* cuprite (Cu$_{2}$O), +1.5% [001] uniaxial strain: PBE+D3 lowest optical phonon at the zone centre (negative if imaginary) 53.65 cm⁻¹
* Ge(TeO3)2 (P21/c): DFT-PBE formation energy -1.2 eV per atom
* Br$_{2}$PtSr$_{2}$ (R$\bar{3}$m, No. 166): DFT (r2SCAN) calculated Kane energy of the transition across the least direct gap 2.15 eV, calculated height of the onset of absorption above the band gap 0.00 eV
* C40 CrSi$_{2}$ (P6$_{2}$22, No. 180), Re-on-Cr substitution (Re$_\text{Cr}$), 1 out of 9: DFT (r2SCAN) lattice constant a 4.391 Å, lattice constant c 6.352 Å, mean distance from the doped site to its 10 nearest neighbours 2.554 Å, change in volume per atom 1.694 %
* LiNiF2 (C2/m): r2SCAN+U calculated band gap 1.0 eV
* ScCu4Sn (F-43m): DFT (r2SCAN) net magnetic moment 0.0 μB per atom
* CdO$_{3}$Sn (Pnma, No. 62): Boltzmann equation in r2SCAN mean lattice thermal conductivity in r2SCAN at 300 K 4.14 W/(m K)
* AlO$_{3}$Sc perovskite: DFT (r2SCAN) density 4.29 g/cm³, energy above competing phases 14 meV/atom, cohesive energy 6.80 eV/atom [measured: density = 4.28 g/cm³ (perovskite)]
* ε-FeSi (P213), at 8 GPa: DFT-PBEsol bulk modulus 277 GPa [measured: FeSi (B20, P213) at ambient pressure: bulk modulus = 172 GPa (powder, X-ray diffraction in multianvil apparatus)]
* BrGa$_{2}$La$_{2}$ (P6$_{3}$/mmc, No. 194): DFT (r2SCAN) resistivity at 300 K 49 μΩ cm
* Cr$_{3}$N$_{4}$Ta$_{3}$W$_{2}$ (P4mm, No. 99): DFT (LDA) density of states within about 0.4 eV of the Fermi level 0.391 states/eV per atom
* Co$_{5}$Lu (P6/mmm, No. 191): DFT (r2SCAN) largest atomic moment 1.86 μB, magnetisation 1.17 T, size of the spin polarisation at Fermi level 77 %, lead of parallel spins over the best other order 84 meV per magnetic atom
* Br$_{6}$GePt (R$\bar{3}$, No. 148): r2SCAN+rVV10 net magnetic moment 0.0 μB per atom
* B$_{2}$MgO$_{8}$Sn$_{4}$ (P$\bar{4}$, No. 81): DFT (r2SCAN) electronic permittivity by r2SCAN 4.09
* Ni2TlAs2 (I4/mmm): r2SCAN+rVV10 volume 19 Å³ per atom
* BeO (P4$_{2}$/mnm, No. 136), temperature: 300, bands: hse06, carriers: holes, doping: 19: derived from our DFT code (HSE06) and from r2SCAN's bands fitted to HSE06's (with spin-orbit coupling) calculated band gap with spin-orbit coupling 9.13 eV [measured: BeO (wurtzite, P63mc): band gap = 10.5 eV (approximate value)]
* MgAlBO4 (I-4): DFT (r2SCAN) density 2.95 g/cm³ [measured: MgAlBO4 (sinhalite, Pnma): density = 3.48 g/cm³ (specific gravity)]
* Cd$_{3}$InKO$_{5}$ (R3m, No. 160): DFT (r2SCAN) density 6.81 g/cm³, energy above competing phases 70 meV/atom, cohesive energy 3.48 eV/atom
* AuCrS2 (P63/mmc), transition: Néel: r2SCAN fit to orders mean-field Néel temperature by the fit to orders 141 K, Curie-Weiss temperature by the fit to orders 79 K, magnon bandwidth by the fit to orders 39 meV, magnon speed by the fit to orders 5.8 km/s
* Br$_{2}$MoO$_{2}$ (Fmm2, No. 42): optB86b-vdW net magnetic moment 0.0 μB per atom
* BrOTi (Pmmn, No. 59), nanosheet, layer count 2: r2SCAN+D3(BJ) (remark: doubtful) cleavage energy 0.3 J/m²
* Ag$_{2}$MnTe$_{2}$ (Ibam, No. 72): DFT-PBE largest atomic moment 3.48 μB, magnetisation 0.00 T, size of the spin polarisation at Fermi level 0.0 %, lead of parallel spins over the best other order -322 meV per magnetic atom
* ClHSi (Pnma, No. 62): hybrid DFT (HSE06) calculated band gap 3.3 eV
* Bi incorporated in Si(001) at ε = +2% under Sb exposure with Δμ(Sb) = −0.25 eV: VASP (PBE) surface energy 0.530 J/m², clearing potential -0.968 eV, distance to a phase boundary 0.65 eV, segregation energy -1.60 eV
* Cs$_{5}$GdS$_{4}$ (P4$_{2}$/nmc, No. 137): DFT-PBE calculated least direct gap 2.29 eV
* D022 Al$_{3}$Ti (I4/mmm, No. 139), +1.6% [001] uniaxial strain: DFT-PBEsol density of states within about 0.2 eV of the Fermi level 0.410 states/eV per atom, mean Fermi velocity 4.846 10⁵ m/s, Drude plasma energy (mean over directions) 4.293 eV, Drude plasma energy (in the basal plane) 4.443 eV, Drude plasma energy (along c) 3.974 eV, resistivity times mean free path, ρλ (mean over directions) 14.56 10⁻¹⁶ Ω m²
* HfTiSe2S4 (Pm): r2SCAN+D4 density-of-states mass of the electrons 0.81 mₑ, electrons' least distance to the next band, among the states near their edge 0.33 eV, electron mass in the lightest direction 0.10 mₑ, electron mass in the heaviest direction 5.20 mₑ, electrons' distance to the next band at their edge 0.47 eV, density-of-states mass of the holes 2.71 mₑ
* BiSI (Pnma): rev-vdW-DF2 volume 34 Å³ per atom [measured: volume = 29.62 Å³/atom (diffraction)]
* GaLi$_{2}$Pt (F$\bar{4}$3m, No. 216): DFT (r2SCAN) density of states within about 0.2 eV of the Fermi level 0.324 states/eV per atom, mean Fermi velocity 9.104 10⁵ m/s
* GaMn$_{2}$TiV (I4mm, No. 107): DFT (r2SCAN) (remark: the magnetic order is undecided) net magnetic moment 0.6 μB per atom
* cristobalite-type BO$_{4}$P (I$\bar{4}$, No. 82): GLLB-SC (remark: doubtful) hole mass (harmonic mean over directions) 2.827 m_e
* LaRuGa (P4/nmm): DFT-PBEsol lowest optical phonon at the zone centre (negative if imaginary) 76.52 cm⁻¹, resistivity from phonons at 300 K (in the basal plane) 52.08 μΩ cm, resistivity from phonons at 300 K (along c) 54.17 μΩ cm, electron-phonon coupling constant λ 0.308, electrons' mean free path at 300 K 6.019 nm